First-principles data

PBEsol+U run on Ca4RhO6 (R-3c) (remark: without LO-TO splitting) finished: maximum zone-center phonon frequency (no LO-TO splitting) = 609 cm-1
r²SCAN+rVV10 shifted to the HSE06 gap run on Ca₃Sr₂As₄ (P2₁/c, No. 14) finished: principal refractive index at 589 nm (axis inclined 49° to c) = 3.09, n (E ∥ b, λ = 589 nm) = 3.23, RI at 589 nm (vibration direction 26° from a) = 3.26
r2SCAN run on InZn₂RuBa (P4/mmm, No. 123) finished: bulk resistivity times mean free path along the axis where the product is largest = 26.8 ×10⁻¹⁶ Ω m²
r²SCAN with spin–orbit coupling run on V2TeSe3 (Pm) finished: spin magnetisation = 0.22 T
RPBE run on B2 nickel monoaluminide finished: shear modulus (isotropic average) = 69.0 GPa, isotropic modulus of elasticity E = 180 GPa, isotropic Poisson ratio ν = 0.301, C11 = 196 GPa, C12 = 128 GPa, C13 = 128 GPa; vs experimental value: shear modulus 71.5 GPa (B2, 298 K), Young's modulus 206 GPa (B2), Poisson's ratio 0.307, C11 199 GPa, C12 137 GPa
r2SCAN run on CaTaWC (Amm2) finished: magnetic moment = 0.01 Bohr magnetons per atom
r²SCAN with spin–orbit coupling run on C₁₀H₁₅CaNO₉P₂ (P1̄, No. 2) finished: spin-orbit-induced spin splitting in the valence band = 0.00 meV, k-linear spin-splitting coefficient of the valence band = 0.00 eV Å, conduction-band spin splitting = 0.00 meV, linear spin-splitting coefficient of the conduction band = 0.00 eV Å
r2SCAN run on NbMn6Ge6 (P6/mmm) (remark: the magnetic order is undecided) finished: magnetic moment = 0.00 Bohr magnetons per atom
r2SCAN run on Ir₂RhMn (P4/mmm, No. 123) finished: Mn 3d PDOS at EF (states/eV/Mn atom) = 0.55, Rh 4d PDOS at EF (states/eV/Rh atom) = 0.92, Ir 5d PDOS at EF (states/eV/Ir atom) = 0.97
SevenNet-l3i5 (machine-learned potential) run on InNb₂Ta (P2/m, No. 10), superlattice, 1/1 stacking finished: enthalpy of formation = 0.32 eV atom⁻¹
r²SCAN+rVV10 run on UBa₃Rb₂S₆ (C2/m, No. 12) finished: formation energy relative to the convex hull = 53 meV/atom, cohesive energy per atom = 4.76 eV atom⁻¹, mass per unit volume = 4.52 g/cm³, energy of formation including the spin-orbit interaction = -2.024 eV atom⁻¹
r2SCAN run on InPtCa₂O₆ (P2₁/c, No. 14) finished: occupation n_2p per O atom = 5.0, O 2p-band center vs. EF (occupied states) = -2.62 eV
r²SCAN+rVV10 run on LiAgAl2Te4 (I-4) finished: elastic constant C16 = -0.6 GPa
r2SCAN run on Na3SbO4 (P2/c), at 300 K finished: frequency at which the normalised accumulated lattice thermal conductivity reaches 50% = 61 cm-1, frequency at which the normalised accumulated lattice thermal conductivity reaches 90% = 326 cm-1
r2SCAN run on Rh₃Fe₆N (R3̄m, No. 166) finished: bulk resistivity times mean free path along the axis where the product is largest = 31.4 ×10⁻¹⁶ Ω m², spin polarization of the current = 74 %
rev-vdW-DF2 run on rock-salt barium sulphide finished: cell parameter a = 6.376 angstrom; vs experimental value: a = 6.39 Å (rock salt)
r²SCAN+rVV10 run on Sr6IrAu (C2/m) finished: N(EF) with SOC = 0.67 per eV per atom
HSE06 run on NdCsTe₂ (R3̄m, No. 166) finished: relaxation-time-normalized electrical conductivity of the undoped crystal parallel to the a axis at 900 K = 0.00012 ×10¹⁸ per Ω m s, c-axis electrical conductivity per relaxation time σ/τ of the undoped material at 900 K = 4e-05 ×10¹⁸ per Ω m s
r2SCAN run on β-magnesium sulphate finished: m*h,b = 3.1 m₀, mh* along a = 36 m₀
HSE06 with spin–orbit coupling run on ZrBa₂Se₂S₂ (I4/mmm, No. 139), hole transport finished: S at carrier concentration 1e+18 cm⁻³ and T = 900 K = 538 μV K⁻¹, S at carrier concentration 1e+19 cm⁻³ and T = 900 K = 533 μV K⁻¹, S at carrier concentration 1e+20 cm⁻³ and T = 900 K = 341 μV K⁻¹, S at carrier concentration 1e+21 cm⁻³ and T = 900 K = 160 μV K⁻¹
r²SCAN with HSE06 band edges run on TiSn7O16 (Immm), Sb on Sn's site, site 4j at 0.5 0 0.38 (remark: further charges may be stable) finished: no-phonon line energy for hole trapping by the defect in charge state 0 = 2.90 eV, E_rel (h⁺ capture at q = 0) = 0.69 eV, ⟨ħω⟩ (h⁺ capture, initial q = 0) = 78 meV, lower bound to the Huang-Rhys S factor for hole capture at a centre in charge state 0 = 8.9, classical hole capture barrier (q = 0) = 1.76 eV, luminescence band maximum for radiative capture of a hole by the defect with charge 0 = 2.21 eV
r2SCAN run on Na2LuF6 (P1) finished: magnetic moment = 0.00 Bohr magnetons per atom
r2SCAN run on MgYLa₃ (C2/m, No. 12) finished: NN Mg–Mg separation = 2.95 angstrom, distance between the nearest yttrium and magnesium atoms = 3.30 angstrom, distance between the nearest lanthanum and magnesium atoms = 3.36 angstrom, NN La–La separation = 3.55 angstrom
r²SCAN+U run on VPuLiF₆ (P3̄1c, No. 163) finished: occupation n_6d per Pu atom = 0.9, centroid of the occupied Pu 6d PDOS (E_VBM = 0) = -6.96 eV, occupation n_5f per Pu atom = 5.2, centroid of the occupied Pu 5f PDOS (E_VBM = 0) = -1.38 eV, occupation n_3d per V atom = 3.4, centroid of the occupied V 3d PDOS (E_VBM = 0) = -0.83 eV